DFT results

formula & space group & system & method & remark & result & experimental value \\
\hline
Ru(0001) on top of YF3(010) (β-YF3 structure) & - & - & r2SCAN+rVV10 & this method failed a lab check: a work of adhesion's change between two substrates & work of separation 0.46 J/m²; work of adhesion (at most twice the metal's surface energy) 0.46 J/m²; contact angle 149 degrees & - \\
orthoferrite EuFeO3 & Pnma & - & r2SCAN+U & - & calculated band gap 0.16 eV & EuFeO3 (Pnma): band gap = 2.39 eV (nanostructure, diffuse reflectance) \\
Fe12O13 & P1 & at 600 K & r2SCAN+U & - & lattice thermal conductivity (a) 2.6 W/(m K); lattice thermal conductivity (b) 2.5 W/(m K); lattice thermal conductivity (c) 2.4 W/(m K) & - \\
Nd3Cu4Sn4 & Immm & - & DFT (r2SCAN) & - & bulk modulus 84 GPa & - \\
CuZnTe2 & I-42d & - & r2SCAN+rVV10 & - & colour CIELAB (L*) 34; colour CIELAB (a*) 3; colour CIELAB (b*) -23; colour CIELAB (C*) 23 & - \\
In4Sn3 & R-3m & - & DFT (r2SCAN) & - & nearest neighbours (Sn–Sn) 2.97 Å; nearest neighbours (In–Sn) 3.00 Å & - \\
Ir2CuZn & C2/m & - & DFT (r2SCAN) & - & absorption of a small sphere in water (400 to 700 nm) 13 μm²/μm³; absorption of a small sphere in water (700 to 1350 nm) 4.7 μm²/μm³ & - \\
RbO3 & P21/c & - & DFT (r2SCAN) & - & rms displacement along one axis at 298 K (Rb) 0.159 Å; rms displacement along one axis at 298 K (O) 0.189 Å & - \\
CrPd5As & P4/mmm & - & DFT (r2SCAN) & - & resistivity times mean free path along worst axis 16.7 ×10⁻¹⁶ Ω m² & - \\
LaPtIn6 & P4/mmm & - & DFT (r2SCAN) & - & interband ε2 (0.5 eV) 67; interband ε2 (0.75 eV) 47; interband ε2 (1 eV) 36; interband ε2 (1.25 eV) 33; interband ε2 (1.5 eV) 27; interband ε2 (2 eV) 28 & - \\
Be3Hg2Zn3S8 & P3m1 & - & PET-OMat-S (machine-learned potential) & - & shear modulus (Hill average) 33.18 GPa; Young's modulus (Hill average) 85.77 GPa; elastic constant C11 102.9 GPa; elastic constant C12 46.35 GPa; elastic constant C13 43.08 GPa; elastic constant C33 159.1 GPa & - \\
a-B2Ca2O5 gate dielectric on 4H-SiC & - & - & r2SCAN with hybrid band edges & a learned potential made the glass & hole barrier 3.14 eV & - \\
Sc3Sn7 & Cmmm & - & DFT (r2SCAN) & - & shear modulus 26 GPa; Young's modulus 70 GPa & - \\
hexagonal germanium dioxide & - & vacancy-hafnium pair (V_Ge–Hf_Ge) & hybrid DFT (HSE06) & Hf_Ge–v_Ge(-4) may not be converged; v_Ge(-4) may not be converged; v_Ge can rearrange into a lower defect & binding energy (positive if they attract) (Hf_Ge(0) + v_Ge(-4) → Hf_Ge–v_Ge(-4)) 1.45 eV & - \\
BaSbTeO6 & P312 & - & DFT (r2SCAN) & - & quadrupole coupling size (O) 5.89 MHz; highest NQR line (O) 1.63 MHz & - \\
Na6MnSe4 & P63mc & - & r2SCAN+rVV10 & - & switching barrier upper bound 50.5 meV/atom; polar well depth upper bound 50.5 meV/atom; non-polar reference's energy above the crystal 50.5 meV/atom & - \\
LaGd7Nb8O32 & C2 & - & DFT (r2SCAN) & the magnetic order is undecided & net moment 0.15 μB/atom & - \\
amorphous Ta54Pb25Zr21 oxide & - & - & r2SCAN+rVV10 & a learned potential made the glass; this method failed its lab check; its conductivities tend to be low & Allen-Feldman thermal conductivity (600 K) 0.706 W/(m K) & - \\
double perovskite Ca2InOsO6 & - & - & DFT (r2SCAN) & - & elastic constant (C11) 244 GPa; elastic constant (C12) 135 GPa; elastic constant (C13) 106 GPa; elastic constant (C22) 286 GPa; elastic constant (C23) 110 GPa; elastic constant (C33) 270 GPa & - \\
cristobalite-type boron arsenate & I-4 & carbon substituting for oxygen, in the growth that favours it most & r2SCAN with HSE06 band edges & further charges may be stable & formation energy with Fermi level at valence band top (charge -2) 15.99 eV & - \\
wurtzite InN & P63mc & -2.4% uniaxial strain along [11-20] & PBE0 & - & volume 15.3 Å³/atom & unstrained InN (P63mc): volume = 15.39 Å³/atom (diffraction) \\
Y6PdSe2S3 & C2/m & - & DFT (r2SCAN) & - & permittivity at 633 nm (ε1) -5.0; permittivity at 633 nm (ε2) 7.0 & - \\
ordered Zr0.5Ti0.5Mn2 & F-43m & - & WC & - & net moment 0.36 μB/atom & - \\
Cu3HgAl2Ta2O12 & Pn-3 & temperature: 300 & Boltzmann equation in PET-OMat, on a structure that the potential relaxed and DFT didn't & - & share of the lattice thermal conductivity that is tunnelling between modes at 300 K by the Boltzmann equation in a learned potential 13.65 %; share of the heat-carrying phonons' scattering that is by four-phonon collisions at 300 K by the Boltzmann equation in a learned potential 4.5 %; free path beyond which half of the heat is carried at 300 K by the Boltzmann equation in a learned potential 38.7 nm; lattice thermal conductivity along a at 300 K by the Boltzmann equation in a learned potential 4.37 W/(m K); lattice thermal conductivity along b at 300 K by the Boltzmann equation in a learned potential 4.37 W/(m K); lattice thermal conductivity along c at 300 K by the Boltzmann equation in a learned potential 4.37 W/(m K) & - \\